Computed values

Calculations on Mn₄Ta₂O₉ (P3̄c1) (at 300 K) with r2SCAN+U yield an a-axis lattice thermal conductivity of 3.8 W/m-K, a b-axis lattice thermal conductivity of 3.8 W/m-K and a κ_lat (c axis) of 4.8 W/m-K.
Calculations on VMoO5 (P4/n) with PBE+D3 (remark: D3 may have made this false; in its own antiferromagnetic order) yield a net spin moment of 0.00 μB per atom.
With GGA-PBEsol, we obtain for the zirconium(III) nitride(101̄0) surface (P6₃/mmc) a work function φ of 3.14 eV. As measured, ZrN (Fm-3m) has a work function of 3.9 eV.
Calculations on Ag₃Au₂Zn₄ (C2/m) with r²SCAN yield a D(E_F) of 0.25 per eV per atom.
Calculations on Nb3Mo2Ru (P4/mmm) with r²SCAN yield an a of 3.199 angstrom, a c of 9.622 angstrom, a calculated density of 9.643 g/cc, an average distance from each atom to its closest neighbor of 2.763 angstrom and an average distance from Ru to its 14 nearest neighbors of 2.954 angstrom.
Calculations on La₅Pt₅Au₂ (C2/m) with r²SCAN yield a La 5d projected DOS at the Fermi level (states/eV per La atom) of 0.75, a La 4f projected DOS at the Fermi level (states/eV per La atom) of 0.079, a Pt 5d projected DOS at the Fermi level (states/eV per Pt atom) of 0.16 and an Au 5d projected DOS at the Fermi level (states/eV per Au atom) of 0.064.
With r²SCAN, we obtain for the (111) surface of Ti3ZnC (Pm-3m) (ending in half a plane of C over Ti3Zn) a work function φ of 4.81 eV.
Calculations on Zr₂RuO₆ (Pbcn) with r²SCAN yield a highest magnetic moment on any atom of 1.12 μB, a magnetization of 0.00 T and an energy change from FM to the most stable non-FM ordering of -2 meV per magnetic atom.
With r²SCAN, we obtain for B1 cadmium monosulfide (remark: without LO-TO splitting) an ω_max(Γ) of 139 cm^-1. Measurements on CdS (F-43m) find a highest zone-centre phonon of 246 cm⁻¹ (film, 4.1 nm, 100 K, in situ resonant Raman).
With r2SCAN+rVV10, we obtain for Pb2SbAt (R-3m) an interband imaginary permittivity ε″ at 3 eV of 20 and an interband imaginary permittivity ε″ at 5 eV of 2.9.
Calculations on PdPt2Al3 (P4/mmm) with GGA-PBEsol yield a frequency of the lowest Γ-point optical mode (negative values denote imaginary frequencies) of 60.33 cm^-1.
With a learned potential, we obtain for amorphous Ge–Sb–S (21 at.% Ge, 15 at.% Sb and 64 at.% S) a mass density (ρ) of 3.049 g/cc, an atom density of 33.978 atoms/nm³ and an average coordination number of 2.592.